First-principles data

compound, symmetry, system, measured, method, remark, result
NaSrTaS4, P21/m, -, -, r2SCAN+rVV10, -, average Bader charge of Na 0.88 e; average Bader charge of Sr 1.58 e; average Bader charge of Ta 2.06 e; average Bader charge of S -1.13 e
Ti2V, #11, -, -, r²SCAN, -, net magnetization 0.00 Bohr magnetons per atom
HfRhAl, Pnma, -, -, r²SCAN, -, interband imaginary permittivity ε″ at 0.5 eV 36; interband imaginary permittivity ε″ at 0.75 eV 38; interband imaginary permittivity ε″ at 1 eV 42; interband imaginary permittivity ε″ at 1.25 eV 33; interband imaginary permittivity ε″ at 1.5 eV 25; interband imaginary permittivity ε″ at 2 eV 20
YScPdPt, #38, -, -, r²SCAN, -, elastic modulus c44 22.2 GPa; elastic modulus c55 40.8 GPa; elastic modulus c66 45.3 GPa
LaAu5, #216, -, -, r²SCAN, -, R at λ = 450 nm 56 %; R at λ = 550 nm 42 %; R at λ = 633 nm 55 %; R at λ = 650 nm 61 %
SrY2Al9, #166, -, -, r²SCAN, -, shear elastic modulus 41.1 GPa; Young modulus 104 GPa; Poisson's coefficient ν 0.27; crystallographic density Dx 3.48 g/cc; bulk modulus 74.3 GPa; Ranganathan–Ostoja-Starzewski anisotropy index 0.50
melt-quenched amorphous silicon yttrium oxide (Si0.6Y0.4O1.8), -, -, -, r2SCAN+rVV10, a learned potential made the glass, harmonic heat capacity at 500 K 0.713 kJ/(kg K); harmonic heat capacity at 600 K 0.750 kJ/(kg K)
Pm-3m Cu3Au(110) on Pm-3m K3AuO(110), -, -, -, r2SCAN+rVV10, -, minimum atom–atom distance between film and substrate 1.81 angstrom; interfacial dipole shift 3.42 eV
NiAs-type CoAs, -, -, "CoAs (orthorhombic MnP-type, Pnma): Debye temperature 397 K (single crystal, calorimetric, heat capacity)", r²SCAN, "metallic, and in good metals electrons carry most of the heat", ratio of bulk to shear moduli (K/G) 1.72; longitudinal wave speed cL 5.63 km s⁻¹; shear-wave speed cs 3.22 km s⁻¹; mean sound speed 3.58 km s⁻¹; Debye temperature 447 K; minimum lattice thermal conductivity κ_min 1.2 W/mK
Cs2KRh(CN)6, #14, -, -, r²SCAN, -, wavenumber of the most intense infrared band 2175 cm-1; intensity of the strongest infrared line 337 km/mol; ΣI_IR 1774 km/mol; highest polar LO phonon frequency 2182 cm-1
SrZn2N2, #164, hole transport, -, HSE06 with spin–orbit coupling, -, maximum PF/τ at 300 K 11 ×10¹⁰ W/(m K² s); maximum PF/τ at 600 K 36 ×10¹⁰ W/(m K² s); maximum PF/τ at 900 K 65 ×10¹⁰ W/(m K² s)
SrHfPt, #129, -, -, PBEsol, -, average volume per atom 26.4 Å3/atom
Sr2Si5N8, #31, -, -, r²SCAN, -, elastic modulus c44 112 GPa; elastic modulus c55 106 GPa; elastic modulus c66 60.2 GPa
MgZrIrIn(110), #216, d_slab = 4.6 Å, -, HSE12s, -, computed bandgap 0.00 eV
Na2CuV2O4F6·2H2O(001), #14, "H termination above H and O, from the bulk band edges", -, HSE06, -, surface EA 3.43 eV
NiScIO6, P-31c, -, -, r²SCAN, -, mean Ni spin magnetic moment including the spin polarization it induces 2 μ_B